CaPbTe₂ (R3̄m, #166) / DFT-r2SCAN / V/N: 34.0 Å³ per atom
BaLaTe2 (R-3m), +2% biaxial strain in the (0001) plane / DFT-r2SCAN / V/N: 39.0 Å³ per atom
WMoO₆ (R3m, #160), -1.5% biaxial strain in the (0001) plane / PET-MAD-S 1.6 (machine-learned potential) / V/N: 13.9 Å³ per atom
SnPb₂ZnSeTe₃ (Pm, #6) / DFT (LDA) / V/N: 29.2 Å³ per atom
HgSe (P42/mnm) / r2SCANh / V/N: 30.8 Å³ per atom; vs experimental value: HgSe (F-43m): volume 27.98 Å³/atom (diffraction)
LaPdCuSi₂ (I4̄m2, #119) / DFT-r2SCAN / V/N: 17.7 Å³ per atom
LiVTe₂ (P6₃/mmc, #194) / DFT-PBEsol / V/N: 20.8 Å³ per atom
Zr₅Sn₃Si (P6₃/mcm, #193) / DFT-r2SCAN / V/N: 21.3 Å³ per atom
AlN (P42/mnm) / DFT (LDA) / V/N: 10.7 Å³ per atom; vs experimental value: AlN (P63mc): volume 10.43 Å³/atom (diffraction)
TiGaSn (P4/mmm, #123) / DFT-r2SCAN / V/N: 20.4 Å³ per atom
BaGe₆ (Cmcm, #63) / DFT-HSE06 / V/N: 24.0 Å³ per atom; vs experimental value: volume 22.73 Å³/atom (293 K, diffraction)
GaBN₂ (P6̄m2, #187) / DFT (LDA) / V/N: 12.2 Å³ per atom